Compound  Symmetry  Case  Functional  Remark  Computed band gap [eV]  expt.
Ca1 Cs2 F6 Sn1  Fm$\bar{3}$m, cubic  -  hybrid DFT (HSE06)  -  5.36  -
Ag1 O10 V4  P1, triclinic  -  hybrid DFT (HSE06)  -  1.50  -
Rb$_4$Mo$_5$O$_{15}$(SeO$_3$)$_2$·2H$_2$O  C2, monoclinic  -  hybrid DFT (HSE06)  -  4.12  -
Fe6Co4MnNi  C2/m  -  DFT (PBEsol)  -  0.00  -
Cr2 Mn3 O8  C2/m, monoclinic  -  hybrid DFT (HSE06)  -  2.88  -
Mo1 Se2 Te2 W1  P$\bar{6}$m2, hexagonal  -  hybrid DFT (HSE06)  -  1.11  -
MnP-type MoAs  Pnma  -  DFT (r2SCAN)  -  0.00  -
Al1 Fe2 Hf1  Fm$\bar{3}$m, cubic  uniaxial [110] strain of -2%  PBEsol+DMFT  -  0.00  -
N8 Np3 Pa1 Sr4  R$\bar{3}$m, rhombohedral  -  hybrid DFT (HSE06)  -  0.00  -
Ba1 Li2 Te2  I4/mmm, tetragonal  -  LDA (VWN)  -  1.22  -
Mo4 Nb2 Pt1 Rh1  Pmmm, orthorhombic  -  hybrid DFT (HSE06)  -  0.00  -
N2 Na1 Nb1  Pna2$_1$, orthorhombic  -  DFT (r2SCAN)  -  2.67  -
Fe1 O6 Sr2 W1  Fm$\bar{3}$m, cubic  antiferromagnetic order between adjacent (111) planes  hybrid DFT (HSE06)  doubtful: the run may have ended in a false, metastable or unconverged electronic or spin state  2.46  -
Br1 Cs1 I2 Pb1  Pnma, orthorhombic  after r2SCAN+rVV10 structural relaxation  G₀W₀@r²SCAN  -  3.22  -
Cd1 Hg1 S2  R3m, rhombohedral  at 6 GPa  HISS  -  1.60  -
F13 Mo2 Na5  C2/m, monoclinic  -  hybrid DFT (HSE06)  -  3.97  -
Co2 Pt1 Rb2 S4  Fmmm, orthorhombic  -  hybrid DFT (HSE06)  -  2.09  -
Ga1 Li1 S1 Te1  Cc, monoclinic  -  hybrid DFT (HSE06)  -  3.04  -
Cd4 Ga6 O12 S1  I$\bar{4}$3m, cubic  -  DD-r²SCANH  -  4.58  -
Am1 F6 K1 Na1  P$\bar{1}$, triclinic  -  hybrid DFT (HSE06)  -  3.21  -
Be1 Na1 Te3 Ti1  P2$_1$/m, monoclinic  -  hybrid DFT (HSE06)  -  0.59  -
rutile RuO$_2$  -  under +6.75% shear between [100] and [001]  TPSS  -  0.00  unstrained RuO2 (P42/mnm): band gap = 0 eV (a metal, no gap)
Gd2 O5 Zr1  Cmcm, orthorhombic  -  hybrid DFT (HSE06)  -  5.48  -
Ir3 Li3 Si2 Sn1 Ti3  Imm2, orthorhombic  (100) plane strained biaxially by +1.5%  r²SCAN+D3(BJ)-ATM+SOC  -  1.17  -